First-principles data

[HSE06] BaTeO3 [P21/c, monoclinic]: calculated smallest direct gap = 5.17 eV, calculated band-gap energy (incl. SOC) = 5.14 eV, calculated min. direct gap (incl. SOC) = 5.15 eV; vs observed: smallest direct gap 4.3 eV (powder, diffuse reflectance), band gap 4.2 eV (powder, diffuse reflectance)
[HSE06] Tl3Cu2ZnF9 [P-3m1]: calculated smallest direct gap = 2.52 eV
[HSE06] SrVO5P [C2/c, monoclinic]: calculated smallest direct gap = 2.66 eV
[HSE06+D3] spinel Ga2ZnO4: calculated smallest direct gap = 4.76 eV
[HSE06] GeSe [Pmmn]: calculated smallest direct gap = 0.46 eV, calculated band-gap energy (incl. SOC) = 0.42 eV, calculated min. direct gap (incl. SOC) = 0.45 eV; vs observed: GeSe (Pnma): smallest direct gap 1.15 eV (single crystal, room-temperature absorption); GeSe (orthorhombic, Pnma): band gap 1.16 eV
[HSE06] Na4GeS4 [P-421c, tetragonal]: calculated smallest direct gap = 3.55 eV, calculated band-gap energy (incl. SOC) = 3.55 eV
[HSE06] Nb2BaO6 [Pbam, orthorhombic]: calculated smallest direct gap = 4.72 eV, calculated band-gap energy (incl. SOC) = 4.13 eV, density ρ = 5.60 g cm⁻³, signed distance to the hull of all other phases (positive above) = -52 meV/atom; vs observed: Nb2BaO6 (phase not stated): density 5.44 g/cm³; Nb2BaO6 (C2221): band gap 3.84 eV (powder, diffuse reflectance), band gap 3.77 eV (powder, diffuse reflectance)
[HSE06] beta-BiAgSe2: calculated smallest direct gap = 1.37 eV, calculated band-gap energy (incl. SOC) = 0.36 eV; vs observed: BiAgSe2 (P-3m1): band gap 0.6 eV (at an unstated temperature)
[HSE06] Tl2AsF5 [Cmcm]: calculated smallest direct gap = 4.71 eV, calculated band-gap energy (incl. SOC) = 4.50 eV, calculated min. direct gap (incl. SOC) = 4.50 eV
[r2SCAN+U] Sr2CrOsO6 [P-3m1]: calculated smallest direct gap = 1.60 eV
[HSE06] U2Ce4O11 [C2, monoclinic]: calculated smallest direct gap = 0.36 eV
[GW (G0W0@r2SCAN)] Ba2In2O5 [C2/c]: calculated smallest direct gap = 2.42 eV, quasiparticle renormalization factor Z at the VBM = 0.76, quasiparticle residue at the bottom of the conduction band = 0.82, calculated band-gap energy (incl. SOC) = 2.42 eV, calculated min. direct gap (incl. SOC) = 2.42 eV; vs observed: Ba2In2O5 (Ima2): optical gap 2.94 eV (at an unstated temperature, by diffuse reflectance spectroscopy, on a polycrystal)